formula  space group  case  method  Mn²⁺ photoluminescence (PL) energy [eV]
portlandite (calcium hydroxide)  -  -  a hybrid's calculation of manganese's light (HSE06 ΔSCF on r2SCAN+U's structure, scaled to measurement)  1.66
K₂ZnSi₂O₆  C222₁  ion: Mn2+  a hybrid's calculation of manganese's light (HSE06 ΔSCF on r2SCAN+U's structure, scaled to measurement)  2.24
Rb₂ZnSi₂O₆  C222₁  -  a hybrid's calculation of manganese's light (HSE06 ΔSCF on r2SCAN+U's structure, scaled to measurement)  2.33
cubic perovskite CsCaF3  Pm-3m  -  a hybrid's calculation of manganese's light (HSE06 ΔSCF on r2SCAN+U's structure, scaled to measurement)  2.31